Q: What does r²SCAN with HSE06 band edges give for a substitutional N impurity at the O site (N_O) in Cu2MgO4 in No. 88?
A: The unpaired-electron count n_unp at a net charge of +1 is 0.00 and the unpaired-electron count n_unp at a net charge of 0 is 1.

Task: estimate the DFT (r2SCAN) result for Ti3Cu in No. 123.
Answer: interband contribution to ε2 at 3 eV 14 and interband contribution to ε2 at 5 eV 6.8

Q: What does MACE-MPA-0 (machine-learned potential) give for a substitutional Y impurity at the In site (Y_In) (11-fold site) in Pt2In3 in No. 164 (1 of 18 replaced)?
A: The substitution energy is -1.30 eV.

Q: What does r²SCAN+rVV10 give for ZnC8O4F4·4H2O in No. 2?
A: The G-modulus is 15.3 GPa, the Young modulus is 39.2 GPa, the Poisson's ratio ν is 0.28, the calculated density is 2.31 g cm⁻³, the B is 23.0 GPa and the AU is 3.2.

Q: What does DFT (r2SCAN) give for SrPt2InSn in P21/m?
A: The Sr-site Vzz is 2.80 ×10²¹ V/m², the EFG asymmetry parameter η at the Sr site is 0.55, the Sr quadrupolar coupling constant CQ (absolute value) is 20.6 MHz, the highest-frequency Sr NQR line is 3.35 MHz, the In-site Vzz is -6.68 ×10²¹ V/m² and the EFG asymmetry parameter η at the In site is 0.46.

Task: estimate the r²SCAN+U result for TlCuOsO5 in No. 15.
Answer: worst-axis ρ0λ 182 ×10⁻¹⁶ Ω m²

Q: What does AM05 give for Sc2NiAl in No. 123 (with the lattice vectors of Sc2NiIn)?
A: The density of states N(E) averaged over approximately EF ± 0.2 eV is 0.671 states/eV per atom.

Task: estimate the DFT (r2SCAN) result for Ba6Y2W3O18 in R-3m (at 300 K).
Answer: frequency at which the normalised accumulated lattice thermal conductivity for 100 nm crystallites reaches 50% 74 1/cm and frequency at which the normalised accumulated lattice thermal conductivity for 100 nm crystallites reaches 90% 307 1/cm

Task: estimate the hybrid DFT (HSE06) result for ZrSeS in No. 31.
Answer: computed electronic band gap 1.38 eV
Measurements on ZrSeS (alloy, P-3m1) find a band gap of 1.32 eV (optical absorption).

Task: estimate the DFT (r2SCAN) result for NaTi3Ru2IrAlBi in No. 119.
Answer: G-modulus 53 GPa and Young modulus 131 GPa

Task: estimate the DFT (r2SCAN) result for Mg2NiGa3 in No. 63 (remark: metallic, and in good metals electrons carry most of the heat).
Answer: B/G ratio 2.36, speed of longitudinal sound waves 4.94 km s⁻¹, transverse elastic wave velocity vt 2.57 km s⁻¹, average speed of sound 2.88 km s⁻¹, Debye temperature TD 341 K and κ_min 0.89 W/m·K

Task: estimate the r²SCAN+rVV10 result for NbVN in No. 129.
Answer: density of states N(E) averaged over approximately EF ± 0.2 eV 0.452 states/eV per atom